With GGA-PBEsol, we obtain for neutral hafnium on the titanium site in monoclinic Hf1 O8 Ti2 W1 (C2, no. 5) (relative to the pure elements, supercell of 36 atoms) a ΔE_f of -0.8 eV.
Calculations on orthorhombic Al1 Ga1 In3 Sb5 (Imm2, no. 44) with PET-MAD-S 1.6 (machine-learned potential) yield a ΔE_f of -0.2 eV per atom.
Calculations on trigonal S1 Se7 Sn3 Ta1 (P3m1, no. 156) (+1% biaxial (0001) strain at constant perpendicular cell length) with SCAN yield a density of states N(E) averaged over approximately E_F ± 0.4 eV of 0.217 states/eV per atom.
Calculations on AcOsSi2 (P21/m) with r²SCAN yield a ΔE_f of -0.7 eV per atom.
Calculations on AcCrPoO6 (P-31c) with r²SCAN yield an average Bader volume per Cr atom of 7.3 Å³, an average Bader volume per Ac atom of 22.8 Å³, an average Bader volume per Po atom of 12.5 Å³ and an average Bader volume per O atom of 15.0 Å³.
Calculations on CuNiF4 (P21/c) (at 300 K) with r²SCAN+U yield a lattice contribution to the thermal conductivity parallel to a of 7.7 W/m·K, a lattice contribution to the b-axis thermal conductivity of 5.7 W/m·K and a LTC along the c-axis of 5.3 W/m·K.
With r²SCAN+rVV10 shifted to the HSE06 gap, we obtain for C14H12ClNO3 (P-1) a direct absorption edge (α = 1 μm⁻¹) of 3.71 eV, a calculated absorption onset relative to the band gap of 0.02 eV, a direct absorption edge (α = 10 μm⁻¹) of 3.71 eV, an optical absorption coefficient for vertical transitions at a wavelength of 589 nm of 0.00 per μm and a η_max of an ideal 0.5 μm thick solar cell (direct transitions only) of 0.5 %.
Calculations on orthorhombic Co2 Ga5 Sr1 (Immm, no. 71) with r²SCAN yield a density of states N(E) averaged over approximately E_F ± 0.2 eV of 0.553 states/eV per atom, a polycrystalline shear modulus in the Voigt-Reuss-Hill approximation of 42.86 GPa, a VRH Young's modulus of 104.9 GPa, a polycrystalline Poisson's ratio ν (Hill average) of 0.224, a longitudinal acoustic velocity (polycrystalline average) of 4.265 km/s and an isotropic aggregate V_S of 2.544 km/s.
Calculations on MgLaPt2Al2 (P-3m1) with GGA-PBEsol yield a ρ_0 × λ (∥ c) of 16.98 10⁻¹⁶ Ω m².
With AM05, we obtain for monoclinic Cu1 Mg1 Zn1 (Pm, no. 6) a density of states N(E) averaged over approximately E_F ± 0.2 eV of 0.236 states/eV per atom.
With r²SCAN, we obtain for rhombohedral Cd1 H1 O3 P1 (R-3, no. 148) (calculated at 600 K) a lattice thermal conductivity along the a axis within a single 100 nm grain of 1.1 W/m·K, an intragranular κ_lat along the b axis (grain size 100 nm) of 1.1 W/m·K and a c-axis κ_ph within one 100 nm crystallite of 1.2 W/m·K.
With r²SCAN with HSE06 band edges, we obtain for a barium monovacancy in orthorhombic Ba2 Bi2 O7 (Imma, no. 74) (on the 4c site with fractional coordinates (0.25, 0.25, 0.25)) a number of unpaired spins in charge state +2 of 2, a number of unpaired spins in charge state +1 of 1 and a number of unpaired spins in charge state -2 of 0.00.
Calculations on Sr2Pd3InGa4 (P-4m2) with r²SCAN yield an average Bader volume per Sr atom of 18.8 Å³, an average Bader volume per Pd atom of 24.3 Å³, an average Bader volume per In atom of 23.1 Å³ and an average Bader volume per Ga atom of 18.8 Å³.
With r²SCAN, we obtain for tetragonal Al4 Ga3 Ge1 Sr2 (P-4m2, no. 115) an ε′(633 nm) of 8.1 and an ε_2 at 633 nm of 27.
When CaSnO3 (Pnma) is measured, the bulk modulus is 162.6 GPa (single crystal, single-crystal X-ray diffraction under pressure). With r²SCAN, we obtain for ilmenite-type CaSnO3 a pressure derivative of the band gap of 43.5 meV/GPa, a calculated hydrostatic deformation potential of the gap (dE_g/dlnV) of -5.84 eV, a calculated slope of the minimum direct gap vs. ln(V/V_0) of -6.55 eV and a bulk modulus (K) of 134 GPa.
Calculations on rhombohedral N1 Sn1 Y2 (R-3m, no. 166) with r²SCAN yield an imaginary dielectric function ε_2 (interband only) at 0.5 eV of 36, an imaginary dielectric function ε_2 (interband only) at 0.75 eV of 30, an imaginary dielectric function ε_2 (interband only) at 1 eV of 26, an imaginary dielectric function ε_2 (interband only) at 1.25 eV of 23, an imaginary dielectric function ε_2 (interband only) at 1.5 eV of 17 and an imaginary dielectric function ε_2 (interband only) at 2 eV of 13.
Calculations on tolovkite (IrSbS) with r²SCAN+SOC yield a Seebeck coefficient α at 900 K without doping of 296 μV K⁻¹.
With r²SCAN, we obtain for orthorhombic Se4 Si1 Y5 (Immm, no. 71) a compression modulus of 79 GPa.
With r²SCAN, we obtain for monoclinic Co4 Ho5 Si14 (P21/c, no. 14) a ΔE_f of -0.6 eV per atom.
Calculations on rhombohedral Cr1 F6 Hg3 O2 (R-3m, no. 166) with r²SCAN+U+rVV10 yield an E above hull of 11 meV atom⁻¹, a crystal density of 8.00 g/cm³ and an E_form (SOC) of -1.748 eV per atom.
Calculations on a (110) slab of orthorhombic Mo1 Pd2 Si3 (Pmc21, no. 26) (9.6 Å slab) with r²SCAN yield a surface energy of 1.9 J m⁻².
Calculations on monoclinic Br1 Cl2 Np1 (Cc, no. 9) with r²SCAN+U yield an E above hull of 87 meV atom⁻¹ and a crystal density of 4.57 g/cm³.
With spin-polarised G₀W₀@HSE06 (with PBEsol+U's spin-orbit coupling added), we obtain for FeCr2O4 (I41/amd) an energy separation between spin-up and spin-down conduction band minima from one-shot GW on HSE06 with spin-orbit interaction of 0.05 eV, a G0W0(HSE06) quasiparticle gap including SOC of 3.09 eV and an onset of unoccupied d states measured from E_C (G0W0+SOC, HSE06 starting point) of 0.00 eV.
Experiment gives MnF2 (P42/mnm) a highest zone-centre phonon of 476 cm⁻¹ (polarized Raman scattering at room temperature). Calculations on MnF2 (Pa-3) with r²SCAN+U (remark: without LO-TO splitting) yield an ω_max(Γ) of 414 cm⁻¹.